First-principles data

1. rock-salt NaF in Fm-3m, No. 225: PBE linear CTE α_avg (300 K) 33.79 ppm/°C, Grüneisen constant γ at 300 K 1.578, C_P(T = 300 K) 47.78 J/(mol K), entropy at 298.15 K 53.60 J/(mol K); vs lab value: linear thermal expansion coefficient 33.5 10⁻⁶/K (cubic, single crystal), Grüneisen parameter 1.57 (expansion), heat capacity 46.85 J/(mol K) (298 K), standard entropy 51.3 J/(mol K) (villiaumite)
2. NbFeP in Pnma: a learned potential, harmonic, at constant volume, on a structure that the potential relaxed and DFT didn't constant-volume heat capacity C_V at 298 K (MLIP, harmonic approximation) 63.9 J/(mol K)
3. zinc-blende CdS in F-43m: PET-OMAD-S (machine-learned potential) linear CTE α_avg (300 K) 3.547 ppm/°C, Grüneisen constant γ at 300 K 0.413, C_P(T = 300 K) 46.42 J/(mol K), entropy at 298.15 K 72.94 J/(mol K); vs lab value: CdS (P63mc): Grüneisen parameter 0.49 (298 K), heat capacity 47.6 J/(mol K) (300 K); CdS (hexagonal, P63mc): linear thermal expansion coefficient 4 10⁻⁶/K (300 K); CdS (wurtzite, P63mc): standard entropy 71 J/(mol K) (298 K)
4. rock-salt TiC: PBEsol with the coupling to phonons Sommerfeld coefficient 0.82 mJ/(mol K²); vs lab value: Sommerfeld coefficient 0.51 mJ/(mol K²) (B1 (NaCl type))
5. Ba2SeS in P4/mmm, No. 123: LDA linear CTE α_avg (300 K) 12.38 ppm/°C, Grüneisen constant γ at 300 K 1.421, C_P(T = 300 K) 98.48 J/(mol K), entropy at 298.15 K 167.80 J/(mol K)
6. galena (PbS) in Fm-3m: LDA linear CTE α_avg (300 K) 16.52 ppm/°C, Grüneisen constant γ at 300 K 2.018, C_P(T = 300 K) 49.62 J/(mol K), entropy at 298.15 K 86.66 J/(mol K); vs lab value: linear thermal expansion coefficient 20.3 10⁻⁶/K (300 K), Grüneisen parameter 1.94 (derived from expansion, compressibility and heat capacity), heat capacity 49.6 J/(mol K) (galena, 273 K), standard entropy 91.2 J/(mol K) (298.15 K, evaluated compilation)
7. TmZn2 in Imma, No. 74: PBEsol, quasi-harmonic to first order, at constant pressure, with the electrons' part, if any heat capacity at constant pressure at 300 K by PBEsol 75.3 J/(mol K)
8. ZrNi2Si2 in I4/mmm, No. 139: PET-OMAD-S (machine-learned potential) minimum optical phonon frequency ω_min at the Γ point (imaginary modes negative) 164.6 cm⁻¹, linear CTE α_avg (300 K) 9.365 ppm/°C, Grüneisen constant γ at 300 K 1.722, C_P(T = 300 K) 110.55 J/(mol K), entropy at 298.15 K 127.15 J/(mol K)
9. NaLa2PS2 in P63/mmc, element: Na: PET-MAD, harmonic, at constant volume, on a structure that the potential relaxed and DFT didn't constant-volume heat capacity C_V at 298 K (MLIP, harmonic approximation) 142.2 J/(mol K)
10. GaIn2P3 in P3m1, No. 156: PBEsol entropy at 298.15 K 183.84 J/(mol K)
11. Ca2SiO4 in P2_1/c, No. 14: a learned potential, harmonic, on a structure that the potential relaxed and DFT didn't upper-to-lower edge frequency ratio of the lowest phonon band gap (machine-learning potential, 1 if no gap) 1.09, E_ZP (ML potential) 76.8 meV/atom, vibrational entropy at 298 K by a learned potential 127.4 J/(mol K); vs lab value: Ca2SiO4 (phase not stated): standard entropy 28.8 cal/(mol K) (298 K)
12. Cs3LaI4Br2 in P-4, No. 81: r2SCAN+rVV10, harmonic edge wavenumber ratio ν_high/ν_low for the first gap in the r2SCAN lattice vibration spectrum (1 in the absence of a gap) 1.24, r2SCAN-calculated energy of zero-point motion 12.3 meV/atom, r²SCAN-calculated S_vib at 298 K 576 J/(mol K)
13. Li2WO4 in C2/c, No. 15: a learned potential, harmonic, at constant volume, on a structure that the potential relaxed and DFT didn't constant-volume heat capacity C_V at 298 K (MLIP, harmonic approximation) 126.7 J/(mol K)
14. elpasolite Cs2KVF6: PET-OMat, quasi-harmonic to first order, at constant pressure (on a structure that the potential relaxed and DFT didn't) constant-pressure heat capacity at 300 K from a machine-learning potential 235 J/(mol K)
15. body-centered cubic Nb: PBEsol linear CTE α_avg (300 K) 7.278 ppm/°C, Grüneisen constant γ at 300 K 1.690, C_P(T = 300 K) 25.08 J/(mol K), entropy at 298.15 K 35.34 J/(mol K); vs lab value: linear thermal expansion coefficient 7.07 10⁻⁶/K (bcc), Grüneisen parameter 1.59 (298 K, ultrasonic bulk modulus with handbook expansion and heat capacity), heat capacity 24.9 J/(mol K) (bcc, 293 K), standard entropy 36.4 J/(mol K) (298.15 K, evaluated compilation)
16. PdAsSe in P2_13, No. 198: PBEsol minimum optical phonon frequency ω_min at the Γ point (imaginary modes negative) 82.05 cm⁻¹, linear CTE α_avg (300 K) 8.237 ppm/°C, Grüneisen constant γ at 300 K 1.338, C_P(T = 300 K) 72.54 J/(mol K), entropy at 298.15 K 102.90 J/(mol K)